Calculated properties

* Ba (Im-3m), -3% biaxial strain in the (001) plane: mBEEF electronic DOS in a window of about ±0.2 eV centered on the Fermi energy 1.304 states/eV per atom, mean Fermi speed 3.658 10⁵ m/s, E$_{strain}$ 4.660 meV atom⁻¹, mean biaxial stress (tension positive) -0.268 GPa
* chalcopyrite ZnGeP2 (I-42d), Ag substituting for Zn, 1 in 10: hybrid DFT (HSE06) theoretical largest eigenvalue gap in the neighborhood of the Fermi level 1.652 eV, theoretical HOMO-LUMO gap 0.000 eV; vs lab value: undoped ZnGeP2 (I-42d): band gap = 2.0 eV (single crystal, absorption edge and electroreflectance)
* Ag$_3$GaS$_3$ (silver gallium sulfide) (P2$_1$/c): DFT (r2SCAN) energy above hull (E$_{hull}$) 39 meV atom⁻¹, cohesive energy per atom 3.28 eV/atom, theoretical density 5.64 g/cc
* NaCa3La3Cd6As6Se5 (P3m1), (0001) surface: DFT (r2SCAN) surface energy per unit area 0.46 J m⁻²
* HgCdO2 (C2/m): r2SCAN + SOC (remark: The undoped crystal's own electrons and holes change the coefficient by 10 μV/K or more up to 10¹⁸ per cm³ at 900 K, and the second set's often at heavier doping and lower temperature too. Those values hang on the gap, and on giving electrons and holes the same relaxation time. r2SCAN usually makes a gap too narrow. HSE06 gives these bands a gap of 1.97 eV) thermopower S (undoped, best-conducting direction, 600 K) -460 μV K⁻¹, thermopower S (undoped, best-conducting direction, 900 K) -293 μV K⁻¹, undoped Seebeck coefficient along the second-best conducting direction at 600 K -362 μV K⁻¹, undoped Seebeck coefficient along the second-best conducting direction at 900 K -237 μV K⁻¹, undoped Seebeck coefficient along the third-best conducting direction at 600 K -384 μV K⁻¹, undoped Seebeck coefficient along the third-best conducting direction at 900 K -224 μV K⁻¹
* V$_5$O$_6$(BO$_3$) (Cmc2$_1$): r2SCAN+U shifted to the HSE06 gap theoretical E$_{onset}$ − E$_g$ 0.03 eV, photon energy at which the direct absorption coefficient reaches 10 μm⁻¹ 2.74 eV, direct contribution to the absorption coefficient at 589 nm 0.00 per μm, ideal solar conversion efficiency of a 0.5 micron thick PV cell without phonon-assisted absorption 9.5 %
* ZnSnH$_6$ (zinc tin hydride) (R$\bar{3}$): hybrid DFT (HSE06) theoretical band gap 0.00 eV
* Zn$_4$O$_3$Te (I$\bar{4}$2m): an optimally tuned hybrid (PBE-based, with a spin-orbit correction) theoretical optimally tuned hybrid-functional separation between the lowest direct gap and the fundamental gap 0.10 eV
* carbon(111) [Fd$\bar{3}$m]/Ba$_3$In$_2$O$_6$(001) [I4/mmm]: r2SCAN+rVV10 shortest nearest-neighbor distance across the interface 1.43 angstrom
* C$_5$H$_6$N$_2$S (C2/c): r2SCAN+rVV10 B/G 2.06, longitudinal speed of sound 3.90 km/s, S-wave velocity V$_S$ 2.12 km/s, average sound velocity 2.36 km/s, T$_D$ 327 K, minimum lattice thermal conductivity 0.98 W m-1 K-1
* Y$_3$Rh$_8$Bi intermetallic (R3m): DFT (r2SCAN) ρλ along the worst axis 21.0 ×10⁻¹⁶ Ω m²
* Y$_2$NiRhB$_2$N$_2$ (P$\bar{4}$m2): DFT (r2SCAN) (remark: metallic, and in good metals electrons carry most of the heat) B/G 1.91, longitudinal speed of sound 7.08 km/s, S-wave velocity V$_S$ 3.93 km/s, average sound velocity 4.38 km/s, T$_D$ 571 K, minimum lattice thermal conductivity 1.6 W m-1 K-1
* SnMoSe$_4$ (tin molybdenum selenide) (Cm), two-dimensional structure, 2L: hybrid DFT (HSE06) WF 5.65 eV
* Ti$_3$SeS$_5$ (R3), fixed Zr$_3$SeS$_5$ cell: rVV10 lowest q = 0 optical phonon frequency ν$_{opt}$ (minus sign if imaginary) -92.27 cm-1
* K$_3$Ru$_2$Br$_9$ (potassium ruthenium bromide) (P6$_3$/m): r2SCAN+rVV10 average volume per atom 28.7 Å3/atom
* V$_3$Co$_5$ intermetallic (Cmmm): DFT (r2SCAN) mean imaginary dielectric constant ε₂ due to interband transitions at wavelengths of 800 to 2500 nm 38
* ordered Mg$_{0.75}$Hg$_{0.25}$S$_{0.75}$Se$_{0.25}$ (Cm): DFT (PBEsol) E$_{form}$ -1.07 eV/atom
* potassium hexachloromanganate(IV) (K$_2$MnCl$_6$) (Fm$\bar{3}$m), chlorine-site selenium (SeCl), 1 out of 24: DFT (PBEsol) (remark: doubtful) theoretical largest eigenvalue gap in the neighborhood of the Fermi level 0.228 eV
* MoCo$_4$Cu intermetallic (I422): DFT (LDA) net spin moment 0.43 μB per atom
* ordered LaPd$_2$Ga$_{0.5}$Al$_{0.5}$ (P$\bar{3}$m1): DFT (r2SCAN) absorption cross section per unit volume of a small sphere in water from 400 to 700 nm 23 μm²/μm³, absorption cross section per unit volume of a small sphere in water from 700 to 1350 nm 6.5 μm²/μm³
* TiSn$_3$SSe$_7$ (P3m1): PET-OMat-S+D3(BJ) (machine-learned potential) G$_{Hill}$ 18.41 GPa, aggregate Young's modulus Y (VRH) 46.74 GPa, stiffness matrix element C11 104.0 GPa, stiffness matrix element C12 30.45 GPa, stiffness matrix element C13 17.08 GPa, stiffness matrix element C33 29.17 GPa
* alpha-quartz silicon dioxide (P3$_2$21), vacancy–vacancy defect pair (VO–VO): hybrid DFT (HSE06) (remark: at or just beyond a band edge in HSE06) (2-/-) charge transition level above the VBM 7.91 eV, (2-/-) charge transition level below the CBM -0.13 eV
* Ba6Bi3O (Cmc21): r2SCAN+rVV10 rigidity modulus 7.0 GPa, Young's modulus (Y) 19.0 GPa, Poisson's ratio σ 0.36, theoretical density 5.37 g/cc, hydrostatic bulk modulus 22.8 GPa, universal anisotropy index A^U 0.88
* SrIrAl$_2$ intermetallic (Cmcm): DFT (r2SCAN) average volume per atom 22.2 Å3/atom